Compound & Symmetry & System & measured & Functional & Remark & Net moment [μB per atom] \\
\hline
LuMoO4 & P2/c & - & - & r2SCANh & - & 0.00 \\
ZnGeSb$_2$ & Pna2$_1$ & - & - & r2SCAN+rVV10 & - & 0.00 \\
Lu2CuNiO5 & Pmc21 & - & - & r2SCAN+U & - & 0.01 \\
Cr$_2$Ni$_9$Pd & P4/mmm & - & - & r2SCAN meta-GGA & - & 0.37 \\
Cs$_2$PbSi & I$\bar{4}$2d & - & - & r2SCAN meta-GGA & - & 0.00 \\
CrZn$_2$Al$_8$ & C2/m & - & - & r2SCAN meta-GGA & - & 0.24 \\
LaSbSe & Pnma & - & - & r2SCAN meta-GGA & - & 0.00 \\
Ni$_3$Pd$_4$Cu & P4mm & - & - & r2SCAN meta-GGA & the magnetic order is undecided & 0.39 \\
HfTi$_2$Al$_2$ & - & (100) thin film, ≈7-Å-thick layer with the outermost Al substituted by Mg, indices in the ordered crystal's lattice basis & - & HSE06 hybrid DFT & doubtful & 0.32 \\
wolframite-type MnReO$_4$ & - & - & - & r2SCAN+U & - & 0.00 \\
UAsTe & P4/nmm & +4.5% biaxial strain parallel to (001), zero out-of-plane strain & unstrained UAsTe (I4/mmm): saturation moment per atom 0.43 μB (magnetization) & GGA-PBEsol & - & 0.76 \\
Mn$_2$AlB$_2$ MAB phase & - & - & - & r2SCAN+rVV10 & - & 0.19 \\
CsPd$_2$P$_4$ & I4/mmm & - & - & r2SCAN meta-GGA & - & 0.00 \\
BaSr$_4$Ca & C2/m & - & - & r2SCAN meta-GGA & - & 0.00 \\
FeRh$_2$In & P4/mmm & - & - & GGA-PBEsol & - & 1.05 \\
Pu$_2$O$_3$ & Ia$\bar{3}$ & - & - & r2SCAN+U & - & 2.00 \\
BaWCu$_2$ & P$\bar{3}$m1 & - & - & r2SCAN meta-GGA & the magnetic order is undecided & 0.00 \\
Pt$_3$Ni$_4$Cu & I4/mmm & external pressure of 15 GPa & - & PBEsol+SOC & doubtful & 0.11 \\
MnIn2O4 & Fd-3m & - & - & r2SCAN+U & - & 0.00 \\
CuAsF$_5$ & C2/c & - & - & r2SCAN+rVV10 & - & 0.00 \\
C15 HfZn2 & Fd-3m & - & - & HSEsol & - & 0.35 \\
Ir3Ge7-type Mo$_3$Sb$_7$ & - & - & - & rVV10 & - & 0.00 \\
Mo$_2$Al$_3$Si & P3$_1$12 & - & - & r2SCAN meta-GGA & - & 0.00 \\
Rh$_4$Pt$_5$Cu & P4/mmm & - & - & r2SCAN meta-GGA & - & 0.05 \\